Calculated properties

Crystal; Symmetry; System; Method; Remark; Result; experimental value
spinel MgY2S4; -; n-type conduction; HSE06 + spin-orbit coupling; -; "largest ratio of power factor to scattering time at 600 K with a thermopower of at least 100 μV/K in magnitude 7.2 ×10¹⁰ W/(m K² s); largest ratio of power factor to scattering time at 900 K with a thermopower of at least 100 μV/K in magnitude 15 ×10¹⁰ W/(m K² s)"; -
ZnPt7Ge2; I4/mmm; -; r2SCAN; -; "reflectivity at 450 nm 61 %; reflectivity at 550 nm 63 %; reflectivity at 633 nm 62 %; reflectivity at 650 nm 63 %"; -
MoPO4; Cmcm; at a temperature of 600 K; r2SCAN+U; -; "a-axis lattice thermal conductivity of a single 100 nm grain 9.2 W/mK; lattice thermal conductivity κL of an individual 100 nm crystallite along the b axis 5.2 W/mK; κL along c in a single 100 nm grain 7.3 W/mK"; -
epsilon-InSe; -; (0001) biaxial strain, ε = -1.2%; HSE06+D3(BJ); -; theoretical smallest direct gap 1.413 eV; unstrained InSe (P-6m2): band gap 1.31 eV (4 K, near-band-edge photoluminescence peak)
SnInV4C2; P-6m2; -; r2SCAN; metallic, and in good metals electrons carry most of the heat; "ratio of bulk modulus to shear modulus 1.55; vl 6.17 km s⁻¹; speed of sound (transverse waves) 3.63 km s⁻¹; vm 4.02 km s⁻¹; T_Debye 505 K; amorphous limit of the lattice thermal conductivity 1.3 W/mK"; -
Ir2NiCo; C2/m; -; r2SCAN; -; "Ni quadrupolar coupling constant CQ (absolute value) 5.83 MHz; frequency of the uppermost Ni NQR line 3.06 MHz"; -
CdSc2Se4; Fd-3m; Co on Sc's site, in the growth that favours it most; r2SCAN+rVV10 with HSE06 band edges; -; E_form (EF at midgap) 0.98 eV; -
Cu6PtPdCd2Mg2; R3m; -; BEEF-vdW; -; DOS within ~0.4 eV of EF 0.306 states/eV per atom; -
Ca3TaN3; Cmcm; -; MACE-MPA-0 (machine-learned potential); -; minimum optical phonon frequency ω_min at the Γ point (imaginary modes negative) 51.01 cm-1; -
SnZr2Mg; P4/mmm; -; r2SCAN; -; "Zr quadrupolar coupling constant CQ (absolute value) 22.1 MHz; frequency of the uppermost Zr NQR line 5.93 MHz; principal EFG component Vzz at the Sn site -8.57 ×10²¹ V/m²; Sn quadrupolar asymmetry parameter ηQ 0.00"; -
CeLaRb2Te4; P2/m; -; r2SCAN+rVV10 shifted to the HSE06 gap; -; "static refractive index n(0) 2.28; ion-clamped dielectric constant 5.18; refractive index n (λ = 589 nm) 2.42; birefringence Δn at long wavelengths 0.125; birefringence (λ = 589 nm) 0.174; direct absorption edge (α = 1 μm⁻¹) 3.25 eV"; -
SnMnCu2SSe3; Cm; -; r2SCAN; -; minimum optical phonon frequency ω_min at the Γ point (imaginary modes negative) 57.95 cm-1; -
GaCoTi; R3m; -; r2SCAN; -; "Ti 3d orbital occupancy per atom 2.9; EF-referenced center of mass of the occupied Ti 3d partial DOS -1.99 eV; Co 3d orbital occupancy per atom 7.9; EF-referenced center of mass of the occupied Co 3d partial DOS -2.19 eV; Ga 4s orbital occupancy per atom 1.2; EF-referenced center of mass of the occupied Ga 4s partial DOS -7.02 eV"; -
C2H12N12O4; C2/c; -; TASK; -; theoretical VBM–CBM gap 2.38 eV; -
TlNO3-III; -; -; r2SCAN; -; valence-band separation Ev1 − Ev2 0.00 eV; -
NbTa2Te4Se2; P3m1; -; r2SCAN+rVV10; -; "distance between the nearest niobium and selenium atoms 2.64 Å; distance between the nearest tantalum and tellurium atoms 2.78 Å"; -